Simulation summary

Crystal & Space group & System & experiment & Theory & Remark & Highest phonon wavenumber at q = 0 (without LO–TO splitting) [cm⁻¹] \\
\hline
AgCuSb2 & P-3m1 & - & - & r2SCAN meta-GGA & without LO-TO splitting & 171 \\
LiGeAsTe$_3$ & P3m1 & - & - & r2SCAN+rVV10 & without LO-TO splitting & 242 \\
Ga$_2$AlP$_2$As & I$\bar{4}$m2 & - & - & DFT-LDA & without LO-TO splitting & 436 \\
β-tin & I4$_1$/amd & ε$_{biax}$ = +4.5% in the (001) plane, all other strains zero & Sn (β-Sn, I41/amd): highest zone-centre phonon 126.6 cm⁻¹ (Γ5 mode, zero-pressure value of fit to pressure data, Raman spectroscopy) & r2SCAN meta-GGA & without LO-TO splitting & 90 \\
SrZn$_2$As$_2$ & P$\bar{3}$m1 & - & - & GGA-PBEsol & without LO-TO splitting & 197 \\
sodium yttrium sulfide & R$\bar{3}$m & at a pressure of 2 GPa & NaYS2 (R-3m) at ambient pressure: highest zone-centre phonon 279 cm⁻¹ (powder, Raman) & PET-OMAD-S (machine-learned potential) & without LO-TO splitting & 280 \\
CaCu5-type SrCu5 & P6/mmm & - & - & PET-OMAD-S (machine-learned potential) & without LO-TO splitting & 244 \\
cubic perovskite potassium zinc fluoride & - & - & highest zone-centre phonon 440 cm⁻¹ (cubic perovskite, highest of three infrared-active f1u modes, infrared absorption) & PET-OMAD-S (machine-learned potential) & without LO-TO splitting & 415 \\
NbMo & P21/m & - & - & GGA-PBEsol & without LO-TO splitting & 252 \\
TaRuNiAl & P4mm & - & - & SevenNet-0 (machine-learned potential) & doubtful: it relaxed to a cell whose proportions differ from the given one's by over 8%; without LO-TO splitting & 259 \\
In$_2$GaAs$_3$ & I$\bar{4}$m2 & - & - & PET-OMAD-S (machine-learned potential) & without LO-TO splitting & 235 \\
B1 potassium iodide & - & at a pressure of 1 GPa & KI (Fm-3m): highest zone-centre phonon 101 cm⁻¹ (film, far-infrared transmission) & GGA-PBEsol & without LO-TO splitting & 116 \\
KCu$_3$S$_2$ & C2/m & - & - & r2SCAN meta-GGA & without LO-TO splitting & 328 \\
Zr2TiGeO8 & Cmmm & - & - & r2SCAN meta-GGA & without LO-TO splitting & 800 \\
zirconium disulfide & - & atomically thin sheet, uniaxial strain of +1.2% in the sheet plane, transverse to the shortest primitive vector & - & GFN1-xTB (tight binding) & without LO-TO splitting & 280 \\
delafossite CuAlO2 & R-3m & - & highest zone-centre phonon 767 cm⁻¹ (delafossite, powder, Raman spectroscopy) & GGA-PBEsol & without LO-TO splitting & 756 \\